DFT results

| Crystal | Symmetry | Case | Theory | Remark | Result | experiment |
|---|---|---|---|---|---|---|
| orthorhombic potassium oxopentachlororhenate(V) (K2ReOCl5) | Pnma | (100) facet, terminated by half a plane of Cl, with Cl beneath, from the bulk band edges | DFT-HSE06 | - | surface IP 6.38 eV | - |
| trigonal BaZrSb2O8 | P-3m1 | - | DFT-PBEsol | - | me* 0.47 m_0 | - |
| cubic La2AlFeO6 | Fm-3m | superlattice period 1 + 1 | DFT-r2SCAN | doubtful: it includes the strain energy of another functional's geometry | formation enthalpy -3.11 eV/atom | - |
| hexagonal ScAl3C3 | P63/mmc | vacant Sc site (Va_Sc), growth conditions most conducive to defect formation | r2SCAN with HSE06 band edges | - | defect formation energy at mid-gap 2.94 eV | - |
| hexagonal TaNi6Cu | P-6m2 | - | DFT-r2SCAN | - | ε′(633 nm) -5.3; optical dielectric constant (imaginary part, 633 nm) 29 | - |
| Gd3GaS6 | Cmc21 | - | DFT-r2SCAN | - | Weiss temperature -6.9 K | - |
| Ba5O4 | Immm | spin-orbit: if heavy | anisotropic Eliashberg theory in r2SCAN | - | anisotropic Migdal–Eliashberg critical temperature Tc (r²SCAN, SOC-corrected where applicable) 0.3 K | - |
| cubic ScCo | Pm-3m | - | r2SCAN, at 300 K with vibrations | - | vibrationally corrected r²SCAN volume at 300 K 15.63 Å^3/atom | volume 15.55 Å³/atom (diffraction) |
| TiNbC | R3m | - | DFT-r2SCAN | - | volume 13.7 Å^3/atom | - |
| In2Al2NP3 | Pmm2 | +3% uniaxial strain along [010], other dimensions held | DFT-PBEsol | - | softest optical mode frequency at q = 0 (negative if unstable) 69.41 1/cm | - |
| tetragonal Ta4W3Mn | P4/mmm | - | DFT-r2SCAN | - | volume 16.2 Å^3/atom | - |
| monoclinic YWN3 | Pm | - | DFT-r2SCAN | - | average Y vibrational frequency ωav 192 1/cm; average W vibrational frequency ωav 187 1/cm; average N vibrational frequency ωav 533 1/cm | - |